Experimental results

compound	volume of the conventional unit cell (lab-measured)
MnPH15C3NCl3O3 (P21, 54 atoms per cell, 290 K, diffraction)	575.8 Å³, or 10.66 Å³ per atom
EuIBr (Pnma, 12 atoms per cell, 293 K, diffraction)	388.9 Å³, or 32.41 Å³ per atom